Within PBE, FeSbF8 [#67] is found to have a D_calc of 3.01 g/cm³, an energy relative to competing phases of -6 meV atom⁻¹ and a crystal binding energy relative to isolated atoms of 3.88 eV atom⁻¹.
Within HSE06+D3, Hg3HfCl6 [#148] is found to have a theoretical electronic band gap of 3.10 eV.
Experimentally, GaSb (zinc blende, F-43m) at ambient pressure has a highest zone-centre phonon of 225.6 cm⁻¹ (Raman scattering). Within PET-OMAD-S (machine-learned potential), zinc-blende GaSb [F-43m] (at 1 GPa) (remark: without LO-TO splitting) is found to have a top zone-centre optical mode of 220 1/cm.
Within HSE06, CdSiTe3 [#12] is found to have a theoretical minimum vertical gap between the valence and conduction bands of 1.36 eV.
Measurements on ScRu (Pm-3m) find a formation enthalpy of -0.4612 eV/atom (powder, direct synthesis calorimetry). Within r2SCAN, B2 ScRu [#221] is found to have an E_f of -0.57 eV atom⁻¹.
Ti2NbC3 [#194] was studied in PBEsol with the coupling to phonons, where its Sommerfeld coefficient equals 10.92 mJ/(mol K²).
Within a calculation of effective masses (r²SCAN on HSE06+D3's structure, without spin-orbit coupling), TlGaSe2 (thallium gallium selenide) [#140] is found to have a smallest principal effective mass of holes of 0.35 m₀, a hole effective mass in the heaviest direction of 4.75 m₀, a separation ΔE between the top valence band and the next lower band at the hole band edge of 0.96 eV, a minimum energy separation to the next conduction band for states near the CBM of 1.81 eV, a minimum energy spacing between the highest and second-highest valence bands near the band edge of 0.91 eV and a direction-averaged effective mass of electrons or holes, whichever is heavier (r2SCAN) of 0.51 m₀.
NbIn9 [P4/nmm] was studied in r2SCAN, where its E_f equals 0.04 eV atom⁻¹.
Within PBE+D3(BJ), In2SbAsSeTe5 [Pm] is found to have an E_f of -0.18 eV atom⁻¹.
Mg2AuAl3 [Cmcm] was studied in r2SCAN, where its magnetic moment equals 0.00 Bohr magnetons per atom.
Within phonons alone in PBEsol, at 300 K, LuCu2Si2 [#139] is found to have an electron MFP at 300 K of 19.1 nm.
Within r2SCAN, orthorhombic perovskite ScVO3 is found to have an atomic volume of 10.2 A^3/atom.
cubic aluminum monophosphide (under biaxial strain of +0.8% in the (110) plane) was studied in WC, where its atomic volume equals 20.7 A^3/atom.
In experiments on NiSe (R3m), the density is 7.22 g/cm³ (mäkinenite (γ), calculated from X-ray cell). In experiments on NiSe (phase not stated), the cohesive energy is 728 kJ/mol (heats of formation). Within r2SCAN, NiSe [R3m] is found to have a D_calc of 7.15 g/cm³, a crystal binding energy relative to isolated atoms of 3.93 eV atom⁻¹ and an electronic DOS g(E_F) of 0.39 per eV per atom.
Li6Si2O7 [P-421m] was studied in r2SCAN, where its magnetic moment equals 0.00 Bohr magnetons per atom.
Within r2SCAN, NaSb [#123] is found to have an optical transmission window width above the lowest-energy plasmon of 0.28 eV, a spectral bandwidth of optical hyperbolicity of 2.47 eV, a C* value in CIELAB colour space of 1, a L* of 87, a CIE a* of 0.00 and a b* value of -1.
InGaO3 II (P = 6 GPa) was studied in PBEsol, where its lowest zone-center optical phonon frequency (negative if imaginary) equals 83.97 1/cm, its average κ_L at 300 K equals 23.83 W m⁻¹ K⁻¹, its phonon thermal conductivity perpendicular to the c-axis at 300 K equals 23.85 W m⁻¹ K⁻¹, its phonon thermal conductivity along the c-axis at 300 K equals 23.81 W m⁻¹ K⁻¹ and its directionally averaged lattice thermal conductivity at 300 K without isotope scattering equals 23.94 W m⁻¹ K⁻¹.
Within HSE06, PtSi2O6 [P42/mnm] is found to have a theoretical electronic band gap of 3.74 eV.
Experimentally, unstrained ZnSe (F-43m) has a hole mass of 0.6 m_e (density-of-states), a shear modulus of 29.1 GPa and a Young's modulus of 75.4 GPa (polycrystal, ultrasonic pulse-echo overlap). Experimentally, unstrained ZnSe (zinc blende, F-43m) has a Poisson's ratio of 0.28. Within PBEsol, zinc-blende ZnSe [F-43m] (+1.5% biaxial strain in the (001) plane) is found to have a hole effective mass m_h* harmonically averaged over directions of 0.208 m₀, a G_H of 28.58 GPa, a polycrystalline Young's modulus (Hill) of 74.39 GPa, an elastic strain energy of 1.960 meV atom⁻¹ and a Hill-averaged Poisson ratio of 0.302.
ordered Ba0.2Ca0.8S [#12] was studied in r²SCANh, where its E_f equals -2.44 eV atom⁻¹.
Within r²SCAN, Reuss's bound at 300 K, La2Rh3Si5 [#72] is found to have a r2SCAN Reuss-averaged bulk modulus at 300 K of 136.2 GPa.
LiWN2H2 [#156] was studied in vdW-DF3-opt2, where its D_calc equals 6.93 g/cm³.
Within PET-MAD-S 1.6 (machine-learned potential), ordered Al0.75Ga0.25Te [#121] is found to have a highest Gamma-point phonon wavenumber of the calculated cell of 327.6 1/cm.
Within HSE06 under pressure (with r²SCAN's cells and pressures), Ca2PCl [#166] is found to have a derivative of the HSE06 energy gap with respect to ln V of 3.35 eV and a change in the lowest direct HSE06 energy gap per unit volumetric strain of -0.87 eV.
Sc2Re2C3 [#12] was studied in r²SCAN+rVV10, where its magnetic moment equals 0.00 Bohr magnetons per atom.
Within r²SCAN with spin-orbit coupling, CsTl3Te2 [#156] is found to have an energy gap from the r2SCAN meta-GGA with spin-orbit interaction of 0.84 eV.
CsK4Br5 [Pmma] was studied in r2SCAN, where its magnetic moment equals 0.00 Bohr magnetons per atom.
In the lab, AgAl (R-3m) shows a volume of 17.18 Å³/atom (diffraction). Within PBE, AgAl [#156] is found to have an atomic volume of 17.2 A^3/atom.
spinel MgRh2O4 was studied in GW (G₀W₀@r²SCAN), where its theoretical electronic band gap equals 2.85 eV.
Ag2PdSn [#6] (under biaxial strain of -1.5% in the (100) plane) was studied in PBE, where its atomic volume equals 18.2 A^3/atom.
A sheet of Janus PtSSe [#156] (3 monolayers) was studied in PBE+D3(BJ), where its cleaving energy equals 0.76 J/m2.
Within r²SCAN+U, K2MnAuBr6 [#14] is found to have a theoretical minimum vertical gap between the valence and conduction bands of 0.80 eV.